First-principles data

Compound	Space group	Case	lab value	Method	Remark	Result
CdSe (cadmium selenide)	#186	Y(Cd), Wyck. 2a, frac. coords. 0 0 0	-	DD-RSH-CAM	-	(1+/0) defect level above the top of the valence band 2.04 eV; (1+/0) defect level below the bottom of the conduction band 0.02 eV
Tl2HgSnTe4	I-42m	holes	-	r2SCAN + spin-orbit coupling	The undoped crystal's own electrons and holes change the coefficient by 10 μV/K or more up to 10¹⁸ per cm³ at 300 K, up to 10¹⁹ at 600 K and up to 10²⁰ at 900 K, and the second set's often at heavier doping and lower temperature too. Those values, of which some even have their sign reversed, hang on the gap, and on giving electrons and holes the same relaxation time. r2SCAN usually makes a gap too narrow. HSE06 gives these bands a gap of 0.38 eV	thermopower at room temperature for a doping level of 1e+18 cm⁻³ 253 μV K⁻¹; thermopower at room temperature for a doping level of 1e+19 cm⁻³ 213 μV K⁻¹; thermopower at room temperature for a doping level of 1e+20 cm⁻³ 68 μV K⁻¹; thermopower at room temperature for a doping level of 1e+21 cm⁻³ 39 μV K⁻¹
BTaO4	#216	-	-	GGA-PBEsol	-	compression modulus 137 GPa
Cd2Hg2Se3S	#6	-	-	SevenNet-0 (machine-learned potential)	without LO-TO splitting	maximum zone-center phonon frequency (no LO-TO splitting) 239 cm⁻¹
GaPO3Se	#1	-	-	r²SCAN	-	formation energy per atom -1.76 eV per atom
Li4HfRuO6	#5	-	-	r2SCAN shifted to the HSE06 gap	-	refractive index at 589 nm for light polarized nearly perpendicular to the ab plane 2.06; n(589 nm) at 7° from the a axis 2.25; n (E ∥ b, λ = 589 nm) 2.56
HfCo4Ir	#216	-	-	r²SCAN	-	spectral position of the reflectivity minimum 520 nm; reflectance at the dip 51 %
hexagonal BTO	-	-	volume = 13.21 Å³/atom (296 K, diffraction)	HSE	-	atomic volume 13.1 Å³/atom
dittmarite-type KMgPO4·H2O	-	-	-	r²SCAN	-	electron effective mass m* 0.48 m₀
TaVI6	#162	-	-	r2SCAN+U+rVV10	-	formation energy per atom -0.59 eV per atom
Cs2NaCo(CN)6 (cesium sodium hexacyanocobaltate(III))	#14	-	-	r²SCAN	-	magnitude of the Na quadrupole coupling constant 0.432 MHz; max. NQR freq. (Na) 0.225 MHz; cobalt electric field gradient (Vzz) -0.20 ×10²¹ V/m²; Co quadrupolar asymmetry parameter ηQ 0.53; magnitude of the Co quadrupole coupling constant 2.06 MHz; max. NQR freq. (Co) 0.428 MHz
V5Al2C3	#166	(01-12) facet, terminated by Al over V, V, C and VC	-	r²SCAN	-	work function Φ 4.28 eV
LuCoGa5	#123	-0.8% strain applied along the [110] axis	-	r²SCAN	-	average lateral strain 0.218 %
CaInCl3	#63	-	-	GGA-PBEsol	without LO-TO splitting	maximum zone-center phonon frequency (no LO-TO splitting) 251 cm⁻¹
V2WIr5	#55	-	-	r²SCAN	-	lightness in the CIE L*a*b* color space 83; a* value 1; CIE b* 0.00; metric chroma C*ab 1
Pb3Ga3Ge2SbO14	#150	electrons in the conduction band	-	r2SCAN + spin-orbit coupling	-	peak thermoelectric power factor per relaxation time at room temperature 3.1 ×10¹⁰ W/(m K² s); peak thermoelectric power factor per relaxation time at 600 K 8.2 ×10¹⁰ W/(m K² s); peak thermoelectric power factor per relaxation time at 900 K 14 ×10¹⁰ W/(m K² s)